First-principles data

formula, symmetry, case, theory, remark, result, measured
K2TeO3, P-3, "K monovacancy (VK), 1b site (0, 0, 0.5), under growth conditions most favorable to the defect", r2SCAN with HSE06 band edges, further charges may be stable, defect formation energy with E_F halfway between the VBM and CBM 0.48 eV, -
TiCuAg, I4mm, -, GGA-PBEsol, -, softest optical mode frequency at q = 0 (negative if unstable) 171.7 cm⁻¹, -
Ni8InSn2, Immm, -, r2SCAN meta-GGA, -, (ρλ)_max (worst transport axis) 14.3 ×10⁻¹⁶ Ω m²; degree of spin polarization of the current 15 %, -
enargite-type Cu3SbS4, -, "Cr-for-Sb substitution (CrSb), substitution level 1/4", HSE12, -, cell spin magnetic moment 1.178 μB; maximum atom-resolved spin moment 2.530 μB, -
YCu2Zn2, P4/nmm, -, r2SCAN meta-GGA, -, Fermi-level density of states 0.47 per eV per atom, -
CuCr2Se4, Fd-3m, "(110) surface, ending in Se over Cr", r2SCAN meta-GGA, -, E_vac − E_F 5.72 eV, -
La2Co5B4, Fmmm, "Fe-for-Co substitution (FeCo) (site 2 of 3), substitution level 1/15", GGA-PBEsol, -, density of states N(E) averaged over approximately E_F ± 0.4 eV 0.444 states/eV per atom, -
RaSb, P-62m, -, r2SCAN+rVV10, -, mean atomic volume 46.4 Å3/atom, -
CO2, P42/mnm, started as P42/mnm, rVV10, doubtful: two programs disagree under rVV10, mean atomic volume 14.0 Å3/atom, "CO2 (Pa-3): volume 14.82 Å³/atom (150 K, diffraction)"
LaCo4Sb12, Im-3, 121Sb Mössbauer spectrum, r2SCAN meta-GGA, -, Sb isomer shift δ (vs. InSb) -0.94 mm/s; e²qQ for Sb 6.08 mm/s; principal EFG component V_zz at the Sb site -13.9 ×10²¹ V/m²; quadrupole asymmetry parameter for antimony 0.55, -
(0001)-oriented CoAl3 surface, P63/mmc, 15.0 Å thick film, DFT-LDA, -, density of states N(E) averaged over approximately E_F ± 0.2 eV 0.505 states/eV per atom, -
IrIn4S2, C2/m, -, r2SCAN+rVV10, "metallic, and in good metals electrons carry most of the heat", ratio of bulk modulus to shear modulus 1.89; longitudinal acoustic velocity 3.31 km/s; shear-wave speed c_s 1.84 km/s; v_m 2.05 km/s; T_D 213 K; amorphous limit of the lattice thermal conductivity 0.47 W m-1 K-1, -
CsNa2CuBr4, Cmcm, -, r2SCAN+rVV10, -, a-axis electron effective mass 0.30 mₑ; electron effective mass along c 0.37 mₑ; electron effective mass along the b axis 0.38 mₑ, -
AsP, Fm-3m, -, G₀W₀@r2SCAN, -, inelastic lifetime τ of 2 eV electrons in the G0W0 approximation 13.6 fs; inelastic mean free path (IMFP) of 2 eV electrons from G₀W₀ 22.8 nm; inelastic mean free path (IMFP) of 5 eV electrons from G₀W₀ 4.4 nm; quasihole lifetime at 2 eV from one-shot GW 12.2 fs; hot-hole inelastic mean free path λ_h at 2 eV from one-shot GW 17.2 nm, -
MoAlO4, Cmmm, same cell size and shape as MoInO4, r2SCAN meta-GGA, -, softest optical mode frequency at q = 0 (negative if unstable) -245.0 cm⁻¹, -
Cs2AlPu3O12, C2/m, -, r2SCAN+U, -, hull distance 83 meV per atom; ρ_calc 6.72 g/cm³, -
TlGaSe2, P41212, -, r2SCAN+rVV10, -, net magnetization 0.00 μB per atom, -
RbAgIrF6, C2, -, r2SCAN meta-GGA, -, principal EFG component V_zz at the Rb site -1.63 ×10²¹ V/m²; quadrupole asymmetry parameter for rubidium 0.15; Rb quadrupolar coupling magnitude 5.27 MHz; highest zero-field quadrupole resonance frequency of the Rb nuclei 2.65 MHz; principal EFG component V_zz at the Ag site 6.28 ×10²¹ V/m²; quadrupole asymmetry parameter for silver 0.38, -
B1 RbCl, -, -, PBE+D3, -, mean atomic volume 35.7 Å3/atom, volume 35.63 Å³/atom (diffraction)
RaTeO3, P21/m, -, r2SCAN meta-GGA, -, electron occupation of the 5s subshell per tellurium atom 1.2; occupied Te 5s band centre relative to the VBM -7.99 eV; electron occupation of the 5p subshell per tellurium atom 2.0; occupied Te 5p band centre relative to the VBM -3.86 eV; electron occupation of the 2p subshell per oxygen atom 5.1; occupied O 2p band centre relative to the VBM -2.00 eV, -
Sr3Al, P4/mmm, -, r2SCAN meta-GGA, -, bulk modulus 18 GPa, -
BaCa2CdBr8, P2/m, -, r2SCAN+rVV10, -, effective mass m_n* for electrons 15° away from [10−1] 0.56 mₑ; electron effective mass along the b axis 0.58 mₑ; effective mass m_n* for electrons 13° away from [101] 0.66 mₑ, -
GaAlSe3, Cmc21, -, r2SCAN+rVV10, -, principal EFG component V_zz at the Ga site 3.31 ×10²¹ V/m²; quadrupole asymmetry parameter for gallium 0.80; Ga quadrupolar coupling magnitude 13.7 MHz; highest zero-field quadrupole resonance frequency of the Ga nuclei 7.54 MHz; principal EFG component V_zz at the Al site -0.50 ×10²¹ V/m²; quadrupole asymmetry parameter for aluminum 0.58, -
trigonal SrZn2As2(10-11)/tetragonal silver aluminum selenide (110) heterojunction, -, -, r2SCAN+rVV10 with HSE06 band edges, -, valence band offset of SrZn2As2 with respect to AgAlSe2 1.23 eV; conduction band offset of SrZn2As2 with respect to AgAlSe2 0.00407 eV, -